First-principles data

According to r2SCAN+SOC, TiNi3Cu2 [P4/mmm] has an average volume per atom of 11.6 Å³ per atom.

According to HSEsol, MoCu2 [I4/mmm] has an average volume per atom of 12.6 Å³ per atom.

At the r2SCAN+rVV10 level, C10H8CaF4O6 [C2/c] shows an average volume per atom of 11.8 Å³ per atom.

When Eu4Ir (I41/amd) is measured, the volume is 37.28 Å³/atom (diffraction). At the r²SCAN level, Eu4Ir [I4_1/amd] shows an average volume per atom of 34.6 Å³ per atom.

According to r2SCAN+rVV10, Ba2CaPt4Bi3 [P-4m2] has an average volume per atom of 26.1 Å³ per atom.

Measurements on C30H15IN9 (P1) at ambient pressure find a volume of 12.37 Å³/atom (298 K, diffraction). According to rVV10, C30H15IN9 [P1] (at 2 GPa) has an average volume per atom of 10.6 Å³ per atom.

At the PET-OMAD-S+D3(BJ) (machine-learned potential) level, BaGeAs2O8 [C2/m] (+0.8% biaxial strain in the (001) plane) shows an average volume per atom of 13.8 Å³ per atom.

According to r²SCAN, Ac2O2Te [P-3m1] has an average volume per atom of 25.1 Å³ per atom.

At the r²SCAN level, Ti2Te3 [R-3] shows an average volume per atom of 25.3 Å³ per atom.

At the r²SCAN level, VZn13 [C2/m] shows an average volume per atom of 14.8 Å³ per atom.

According to r²SCAN, Sc2CuInO5 [P3m1] (at 9 GPa) has an average volume per atom of 11.3 Å³ per atom.

At the r²SCAN level, ordered Ga0.5Al0.5As0.25Sb0.75 [Pmm2] (Pmm2 order) shows an average volume per atom of 27.5 Å³ per atom.